{"compound": "Y2Mo3O12", "space_group": "P-42_1m", "system": "O vacancy defect (v_O), Wyckoff site 8f, x = 0.04, y = 0.81, z = 0.1", "method": "DD-RSH-CAM", "remark": "further charges may be stable", "(+1/+2) CTL above the VBM [eV]": 4.23, "(+1/+2) CTL below the CBM [eV]": 2.82, "(0/+1) CTL above the VBM [eV]": 5.42, "(0/+1) CTL below the CBM [eV]": 1.63}
{"compound": "Au2Pb on 4H-SiC(0001)", "method": "r2SCAN meta-GGA", "energy per unit interface area [J/m2]": 1.31}
{"compound": "La2GaTe", "space_group": "P4/mmm", "method": "r2SCAN+rVV10", "CIELAB lightness L*": 69, "a* value": -2, "CIELAB b*": 13, "CIELAB chroma C*": 13}
{"compound": "Ta2CrMn3", "space_group": "R-3m", "method": "r2SCAN meta-GGA", "modulus of elasticity in shear [GPa]": 120, "Young's modulus [GPa]": 289, "Poisson's coefficient ν": 0.20, "volumetric mass density [g/cm3]": 11.6, "bulk modulus B [GPa]": 162, "elastic anisotropy (universal index)": 0.09}
{"compound": "ZnFeSiO4", "space_group": "Cmcm", "method": "r2SCAN+U", "average volume of zinc atoms by Bader partitioning [Å^3]": 10.2, "average volume of iron atoms by Bader partitioning [Å^3]": 9.5, "average volume of silicon atoms by Bader partitioning [Å^3]": 2.8, "average volume of oxygen atoms by Bader partitioning [Å^3]": 13.1}
{"compound": "Y2BiO2", "space_group": "I4/mmm", "method": "DFT (PBEsol)", "theoretical energy gap [eV]": 0.00, "measured": "band gap = 0 eV (a metal, no gap)"}
{"compound": "SnGe2As3", "space_group": "C2/m", "method": "r2SCAN+rVV10", "electron occupation of the 5s subshell per tin atom": 1.3, "occupied Sn 5s band centre relative to the VBM [eV]": -8.04, "electron occupation of the 5p subshell per tin atom": 2.3, "electron occupation of the 4s subshell per germanium atom": 1.4, "occupied Ge 4s band centre relative to the VBM [eV]": -9.34, "electron occupation of the 4p subshell per germanium atom": 2.5}
{"compound": "Ag2CdI2Br2", "space_group": "Pmn2_1", "method": "r2SCAN+rVV10", "V_zz(Ag) [×10²¹ V/m²]": -1.72, "EFG asymmetry parameter η at the Ag site": 0.99, "V_zz(Cd) [×10²¹ V/m²]": 1.63, "EFG asymmetry parameter η at the Cd site": 0.85, "V_zz(Br) [×10²¹ V/m²]": -16.4, "EFG asymmetry parameter η at the Br site": 0.78}
{"compound": "Ti3TaC", "space_group": "C2/m", "method": "r2SCAN meta-GGA", "modulus of elasticity in shear [GPa]": 60.9, "Young's modulus [GPa]": 162, "Poisson's coefficient ν": 0.33, "volumetric mass density [g/cm3]": 7.39, "bulk modulus B [GPa]": 161, "elastic anisotropy (universal index)": 2.2}
{"compound": "C6H7BrO4", "space_group": "P-1", "method": "r2SCAN+rVV10", "atomic volume [Å³ per atom]": 10.2, "measured": "volume = 10.88 Å³/atom (170 K, diffraction)"}
{"compound": "FeCoPd2P2", "space_group": "P-4m2", "method": "r2SCAN meta-GGA", "atomic volume [Å³ per atom]": 12.5}
{"compound": "MgBeAsH", "space_group": "P3m1", "method": "MN15-L", "remark": "doubtful: the gap is so narrow that the bands may be inverted", "hole effective mass (harmonic mean over directions) [mₑ]": 1.904}